Simulation summary

La2 Mo1 O6 (P21/c) by DFT-r2SCAN -> mass density 6.83 g/cc, decomposition energy ΔEd (compound minus competing phases) 102 meV per atom, energy of cohesion 6.47 eV atom⁻¹
SrGaGeH (P3m1), +0.5% biaxial strain in the (0001) plane by DFT-PBEsol -> c33 64.13 GPa, c44 42.10 GPa, elastic strain energy 0.376 meV per atom, average of the two in-plane principal stresses (tension taken as positive) 0.752 GPa, Hill-averaged Poisson ratio 0.174, polycrystalline P-wave velocity 4.556 km/s
Li1 Na1 O7 Si3 (C2221), gap: HSE06, wavelength: 589, thickness: 500 by DFT-r2SCAN -> calculated Kane energy parameter of the lowest vertical band-to-band transition 0.07 eV
Bi1 Li2 Rb1 (Pmmn) by r2SCAN+rVV10 -> magnetization M 0.0 μB/atom
Cs1 F6 Fe1 Pd1 (Imma) by r2SCAN+U -> mass density 4.49 g/cc, decomposition energy ΔEd (compound minus competing phases) -4 meV per atom; vs expt.: Cs1 F6 Fe1 Pd1 (cubic, Fd-3m): density = 4.51 g/cm³ (X-ray)
rhombohedral Al4C3, pressure: 20 GPa by PET-OMAD-S (machine-learned potential) (remark: without LO-TO splitting) -> top zone-centre optical mode 950 cm-1; vs expt.: Al4C3 (R-3m) at ambient pressure: highest zone-centre phonon = 864.4 cm⁻¹ (powder, Raman)
Ca1 H6 Mg1 Rh1 (F-43m) by DFT-r2SCAN -> formation energy per atom -0.4 eV atom⁻¹
Y2Mn3P2O2 (Cmcm) by r2SCAN+rVV10 -> formation energy per atom -2.0 eV atom⁻¹
Cd5 Hg1 Li2 Mg2 (R-3m) by r2SCAN, from the optical spectrum -> Drude plasma frequency 6.59 eV
P1 Ta1 (P-6m2) by DFT-PBEsol (remark: doubtful) -> resistivity ρ at 300 K 18 micro-ohm cm; vs expt.: P1 Ta1 (I41md): resistivity = 77.98 μΩ cm (single crystal, in the basal plane, 300 K, dc transport in a PPMS)
Au2 Si2 Th1 (I4/mmm) by DFT-r2SCAN -> bulk elastic modulus 137 GPa
Al5 As1 O9 (P-3) by r2SCAN+rVV10 -> average volume per atom 10 Å³/atom
Al3 H2 La2 Si1 (Imm2), element: H by DFT-r2SCAN -> average binding energy of the H atoms 0.26 eV atom⁻¹, volume expansion on H insertion, relative to the empty host -0.7 %, energy of the fully H-extracted structure relative to competing phases 5 meV per atom, magnitude of the volume change on inserting all its H 0.7 %, average H binding energy 0.26 eV
Cs2NaInCl6 (Fm-3m) by DFT-HSE06 -> calculated Eg (direct) 4.58 eV; vs expt.: optical gap = 4.9 eV (powder, UV-vis absorption)
Fe2 Na7 O6 (P21/m) by DFT-r2SCAN -> mass density 3.08 g/cc, decomposition energy ΔEd (compound minus competing phases) 41 meV per atom, energy of cohesion 3.80 eV atom⁻¹
Be1 S2 Se1 Zn2 (P3m1), biaxial ε∥ = +3%, (0001) plane by DFT-PBEsol -> elastic strain energy 14.67 meV per atom, average of the two in-plane principal stresses (tension taken as positive) 4.177 GPa
Pa1 Sb1 Sn1 (P4/nmm) by r2SCAN+rVV10 -> magnetization M 0.0 μB/atom
H4 Mg1 Ru1 Ti2 (P4/mmm) by DFT-PBEsol -> formation energy per atom -0.4 eV atom⁻¹
Ni3In2Pb (P6/mmm) by r2SCAN+rVV10 -> mass density 9.84 g/cc, decomposition energy ΔEd (compound minus competing phases) 17 meV per atom, energy of cohesion 3.98 eV atom⁻¹, N(EF) 0.62 per eV per atom
Ag1 Ba1 Sb1 Sr1 (F-43m) by r2SCAN+rVV10 -> magnetization M 0.0 μB/atom
Cr2 Sc3 Si3 (Cmcm) by DFT-r2SCAN -> mass density 3.86 g/cc, energy of cohesion 4.76 eV atom⁻¹, N(EF) 0.34 per eV per atom
Ge1 Si5 (Imm2), pressure: 6 GPa by PET-OMat-S (machine-learned potential) -> frequency of the lowest Γ-point optical mode (negative values denote imaginary frequencies) 112.2 cm-1
B2 Hf1 Ir2 Ti2 (Cmmm) by DFT-r2SCAN -> formation energy per atom -1.0 eV atom⁻¹
GdNi4As2 (P42/mnm) by DFT-r2SCAN -> mass density 9.17 g/cc, decomposition energy ΔEd (compound minus competing phases) 11 meV per atom, energy of cohesion 4.68 eV atom⁻¹, N(EF) 0.73 per eV per atom